Calculated properties

CaHfO$_3$ (calcium hafnate) [#63] / PBE / mass per unit volume 6.94 g/cm³ / E$_{compound}$ − E$_{competing}$ phases 65 meV per atom / cohesive energy 6.81 eV atom⁻¹
TlSmSe$_2$ [#166], carriers: both / a thermal average over PBEsol's bands (fitted to HSE06's) / HSE06 conductivity effective mass of electrons 0.925 mₑ / conductivity effective mass of holes from the HSE06 band structure 0.265 mₑ
RbLaS2 [R-3m] / LDA / average volume per atom 28.7 Å³/atom [observed: volume 30.54 Å³/atom (293 K, diffraction)]
Na2BeZnP2 [Ibam] / r²SCAN / high-frequency dielectric constant ε$_∞$ 7.23 / min ω$_{opt}$(Γ) 118 cm⁻¹ / maximum phonon frequency ω$_{max}$ at Γ (with NAC) 494 cm⁻¹
ScPt2Si [Cmcm], (112) surface / r²SCAN / vacuum work function 4.57 eV
MoTcTe$_2$ [#6] / r2SCAN+rVV10 / highest plasma frequency ω$_p$ in any direction 2.63 eV / ratio of the highest to the intermediate plasma energy ħω_p 4.0
NaScTi2O6 [R-3] / r²SCAN / computed band gap 3.92 eV
H/diamond(111) at a strain of −1.5% / PBEsol / E$_{graft}$ 0.000 eV per site
Cs2SnBr4Cl2 [I4/mmm] / PET-OMat-S (machine-learned potential) / average volume per atom 38.2 Å³/atom
cubic yttrium oxyfluoride [#216] / r²SCAN / E$_f$ -4.16 eV atom⁻¹ [observed: YOF (R-3m): formation enthalpy -1235 kJ/mol (powder, 298 K, oxide melt drop solution calorimetry)]
Li$_2$TiN$_2$ [#164] / r²SCAN / E$_f$ -1.21 eV atom⁻¹
SrNiH$_3$ [#221] / PBEsol / phonon contribution to the resistivity at T = 300 K along the best-conducting axis 5.17 μΩ cm / ρ$_{max}$/ρ$_{min}$ over crystal directions 1.00 / square-wire resistivity ρ (w = 8 nm, T = 300 K) 8.7 μΩ cm / density × phonon-limited electrical resistivity at 300 K 26.3 μΩ cm g/cm³